Simulation summary

orthorhombic HfMnSi in Pnma by r2SCAN meta-GGA -> EFG V_zz (Hf) 6.50 ×10²¹ V/m², η_Q(Hf) 0.16, Hf NQCC (absolute value) 530 MHz, max. NQR freq. (Hf) 113 MHz, EFG V_zz (Mn) 1.54 ×10²¹ V/m², η_Q(Mn) 0.97
monoclinic LiBa2ReN4 in P21/m, lithium-site terbium (TbLi) by r2SCAN with HSE06 band edges (remark: further charges may be stable; 4f levels left out) -> (+2/+1) charge transition level below the CBM 0.21 eV, (+1/0) charge transition level below the CBM 0.05 eV
triclinic C16H17NO5 in P-1 by r2SCAN+rVV10 -> energy above the ground-state hull 167 meV/atom, atomisation energy per atom 4.98 eV/atom, crystallographic density D_x 1.48 g/cc
MgSc2Se4 in R-3m by DFT-LDA -> computed E_gap 1.46 eV [observed: MgSc2Se4 (Fd-3m): band gap 2.3 eV (powder, optical absorption)]
CrS2 in P-3m1 by DFT-LDA -> D(E) averaged from about 0.2 eV below to about 0.2 eV above E_F 0.744 states/eV per atom, mean Fermi speed 2.448 10⁵ m/s, spin polarisation near the Fermi level 84.02 %, largest on-site spin moment 2.114 μ_B
monoclinic ordered Ag2Te0.5Se0.5 in P21 by SCAN+rVV10 -> mean atomic volume 20.9 Å³/atom
rhombohedral AgZn6Ga8 in R-3 by r2SCAN meta-GGA -> L* 93, a* value 0.00, b* 0.00, chroma (C*_ab) 1
MgZn3Se2Te2 in P3m1, -3.6% biaxial strain in the (0001) plane by PBEsol0 -> computed smallest direct gap 2.091 eV